{"compound": "CdZn2SSe2", "space_group": "I-4m2", "method": "PBEsol", "lowest optical phonon at the zone centre (negative if imaginary) [cm⁻¹]": 49.54, "mean linear thermal expansion coefficient at 300 K [10⁻⁶/K]": 6.068, "mean Grüneisen parameter at 300 K": 0.692, "heat capacity at constant pressure at 300 K [J/(mol K)]": 141.42, "entropy at 298.15 K [J/(mol K)]": 218.52}
{"compound": "OsS2", "space_group": "Pnnm", "method": "PET-OMAD-S (machine-learned potential)", "lowest optical phonon at the zone centre (negative if imaginary) [cm⁻¹]": 130.3, "mean linear thermal expansion coefficient at 300 K [10⁻⁶/K]": 6.300, "mean Grüneisen parameter at 300 K": 1.385, "heat capacity at constant pressure at 300 K [J/(mol K)]": 63.63, "entropy at 298.15 K [J/(mol K)]": 64.59, "experiment": "OsS2 (Pa-3): heat capacity = 14.861 cal/(mol K) (298 K), standard entropy = 54.392 J/(mol K) (298 K)"}
{"compound": "stannite-type Cu2ZnGeTe4", "method": "PET-OMAD-S (machine-learned potential)", "lowest optical phonon at the zone centre (negative if imaginary) [cm⁻¹]": 51.04, "mean linear thermal expansion coefficient at 300 K [10⁻⁶/K]": 8.778, "mean Grüneisen parameter at 300 K": 0.955, "heat capacity at constant pressure at 300 K [J/(mol K)]": 193.44, "entropy at 298.15 K [J/(mol K)]": 328.64}
{"compound": "antifluorite Mg2Sn", "system": "P = 1.5 GPa", "method": "PBEsol", "lowest optical phonon at the zone centre (negative if imaginary) [cm⁻¹]": 202.1, "mean linear thermal expansion coefficient at 300 K [10⁻⁶/K]": 13.91, "mean Grüneisen parameter at 300 K": 1.333, "heat capacity at constant pressure at 300 K [J/(mol K)]": 71.67, "entropy at 298.15 K [J/(mol K)]": 99.99, "experiment": "Mg2Sn (Fm-3m) at ambient pressure: linear thermal expansion coefficient = 15 10⁻⁶/K (293 K), Grüneisen parameter = 1.27 (high-temperature value, thermal expansion), heat capacity = 72.5 J/(mol K) (300 K), standard entropy = 24.25 cal/(mol K) (298 K)"}
{"compound": "LiNbO3-type LiOsO3", "space_group": "R3c", "method": "PET-OMAD-S (machine-learned potential)", "lowest optical phonon at the zone centre (negative if imaginary) [cm⁻¹]": 161.6, "mean linear thermal expansion coefficient at 300 K [10⁻⁶/K]": 7.731, "mean Grüneisen parameter at 300 K": 1.093, "heat capacity at constant pressure at 300 K [J/(mol K)]": 97.25, "entropy at 298.15 K [J/(mol K)]": 92.45}
{"compound": "pyrite-type MgTe2", "method": "PET-OMAD-S (machine-learned potential)", "lowest optical phonon at the zone centre (negative if imaginary) [cm⁻¹]": 51.14, "mean linear thermal expansion coefficient at 300 K [10⁻⁶/K]": 15.36, "mean Grüneisen parameter at 300 K": 1.351, "heat capacity at constant pressure at 300 K [J/(mol K)]": 73.08, "entropy at 298.15 K [J/(mol K)]": 122.61}
{"compound": "AlB2-type TiB2", "space_group": "P6/mmm", "method": "PBEsol", "lowest optical phonon at the zone centre (negative if imaginary) [cm⁻¹]": 525.6, "mean linear thermal expansion coefficient at 300 K [10⁻⁶/K]": 4.646, "thermal expansion coefficient across the c axis at 300 K [10⁻⁶/K]": 3.515, "thermal expansion coefficient along the c axis at 300 K [10⁻⁶/K]": 6.908, "mean Grüneisen parameter at 300 K": 1.277, "heat capacity at constant pressure at 300 K [J/(mol K)]": 43.71, "experiment": "linear thermal expansion coefficient = 7.8 10⁻⁶/K (mean coefficient), linear thermal expansion coefficient = 6.63 10⁻⁶/K (polycrystal, in the basal plane, 298 to 1023 K, high-temperature X-ray diffraction), linear thermal expansion coefficient = 8.6 10⁻⁶/K (hexagonal, along c, 298 to 1273 K), heat capacity = 10.58 cal/(mol K) (298 K)"}
{"compound": "potassium lanthanum sulfide (KLaS2)", "space_group": "R-3m", "method": "PBEsol", "lowest optical phonon at the zone centre (negative if imaginary) [cm⁻¹]": 95.09, "mean linear thermal expansion coefficient at 300 K [10⁻⁶/K]": 15.77, "mean Grüneisen parameter at 300 K": 1.345, "heat capacity at constant pressure at 300 K [J/(mol K)]": 96.56, "entropy at 298.15 K [J/(mol K)]": 140.40}
{"compound": "wurtzite CdS", "method": "PBEsol", "lowest optical phonon at the zone centre (negative if imaginary) [cm⁻¹]": 44.09, "mean linear thermal expansion coefficient at 300 K [10⁻⁶/K]": 3.573, "mean Grüneisen parameter at 300 K": 0.425, "heat capacity at constant pressure at 300 K [J/(mol K)]": 46.34, "entropy at 298.15 K [J/(mol K)]": 72.84, "experiment": "linear thermal expansion coefficient = 4 10⁻⁶/K (wurtzite), Grüneisen parameter = 0.61 (298 K), heat capacity = 47.6 J/(mol K) (300 K), standard entropy = 17 cal/(mol K) (298.16 K)"}
{"compound": "L21 ZrNi2Sn", "method": "PET-OMAD-S (machine-learned potential)", "lowest optical phonon at the zone centre (negative if imaginary) [cm⁻¹]": 106.1, "mean linear thermal expansion coefficient at 300 K [10⁻⁶/K]": 16.36, "mean Grüneisen parameter at 300 K": 2.752, "heat capacity at constant pressure at 300 K [J/(mol K)]": 99.96, "entropy at 298.15 K [J/(mol K)]": 155.96}
{"compound": "iron pyrite (FeS2)", "method": "PBEsol", "lowest optical phonon at the zone centre (negative if imaginary) [cm⁻¹]": 222.4, "mean linear thermal expansion coefficient at 300 K [10⁻⁶/K]": 7.223, "mean Grüneisen parameter at 300 K": 1.499, "heat capacity at constant pressure at 300 K [J/(mol K)]": 60.78, "entropy at 298.15 K [J/(mol K)]": 49.77, "experiment": "linear thermal expansion coefficient = 8.9 10⁻⁶/K (320 K), Grüneisen parameter = 1.47 (pyrite), heat capacity = 62.17 J/(mol K) (298 K), standard entropy = 52.93 J/(mol K) (pyrite, 298.15 K)"}
{"compound": "ferroelectric LiNbO3", "space_group": "R3c", "system": "P = 8 GPa", "method": "PBEsol", "lowest optical phonon at the zone centre (negative if imaginary) [cm⁻¹]": 165.6, "mean linear thermal expansion coefficient at 300 K [10⁻⁶/K]": 8.148, "mean Grüneisen parameter at 300 K": 1.202, "heat capacity at constant pressure at 300 K [J/(mol K)]": 92.40, "entropy at 298.15 K [J/(mol K)]": 80.15, "experiment": "LiNbO3 (R3c) at ambient pressure: linear thermal expansion coefficient = 10 10⁻⁶/K (273 to 673 K, mean linear coefficient); LiNbO3 (hexagonal, R3c) at ambient pressure: standard entropy = 85.4 J/(mol K) (298 K); LiNbO3 (trigonal, R3c) at ambient pressure: heat capacity = 88.5 J/(mol K) (298 K)"}
{"compound": "sinoite (Si2N2O)", "method": "PET-OMAD-S (machine-learned potential)", "lowest optical phonon at the zone centre (negative if imaginary) [cm⁻¹]": 179.7, "mean linear thermal expansion coefficient at 300 K [10⁻⁶/K]": 1.472, "mean Grüneisen parameter at 300 K": 0.280, "heat capacity at constant pressure at 300 K [J/(mol K)]": 70.25, "entropy at 298.15 K [J/(mol K)]": 54.80, "experiment": "linear thermal expansion coefficient = 4.3 10⁻⁶/K (ceramic, 298 to 1273 K), standard entropy = 44.26 J/(mol K) (sinoite, 298.15 K)"}
{"compound": "2H-Ge", "method": "PBEsol", "lowest optical phonon at the zone centre (negative if imaginary) [cm⁻¹]": 45.79, "mean linear thermal expansion coefficient at 300 K [10⁻⁶/K]": 5.828, "thermal expansion coefficient across the c axis at 300 K [10⁻⁶/K]": 5.691, "thermal expansion coefficient along the c axis at 300 K [10⁻⁶/K]": 6.102, "mean Grüneisen parameter at 300 K": 0.709, "heat capacity at constant pressure at 300 K [J/(mol K)]": 23.20, "experiment": "Ge (Fd-3m): linear thermal expansion coefficient = 6.1 10⁻⁶/K (273 to 373 K), Grüneisen parameter = 0.785 (295 K, from compiled thermal expansion), heat capacity = 23.4 J/(mol K) (293 K, listed as c_v); Ge (diamond (A4), Fd-3m): linear thermal expansion coefficient = 6 10⁻⁶/K (mean value); Ge (diamond cubic, Fd-3m): linear thermal expansion coefficient = 5.7 10⁻⁶/K (298 K)"}
{"compound": "thallium bismuth selenide (TlBiSe2)", "space_group": "R-3m", "method": "PBEsol", "lowest optical phonon at the zone centre (negative if imaginary) [cm⁻¹]": 46.07, "mean linear thermal expansion coefficient at 300 K [10⁻⁶/K]": 19.00, "mean Grüneisen parameter at 300 K": 1.712, "heat capacity at constant pressure at 300 K [J/(mol K)]": 101.00, "entropy at 298.15 K [J/(mol K)]": 202.20}
{"compound": "gamma-TiAl", "space_group": "P4/mmm", "method": "PBEsol", "lowest optical phonon at the zone centre (negative if imaginary) [cm⁻¹]": 271.5, "mean linear thermal expansion coefficient at 300 K [10⁻⁶/K]": 9.204, "mean Grüneisen parameter at 300 K": 1.389, "heat capacity at constant pressure at 300 K [J/(mol K)]": 46.10, "entropy at 298.15 K [J/(mol K)]": 48.24, "experiment": "TiAl (δ): standard entropy = 52.3 J/(mol K) (298 K); TiAl (γ, P4/mmm): linear thermal expansion coefficient = 11 10⁻⁶/K (polycrystal, 300 K)"}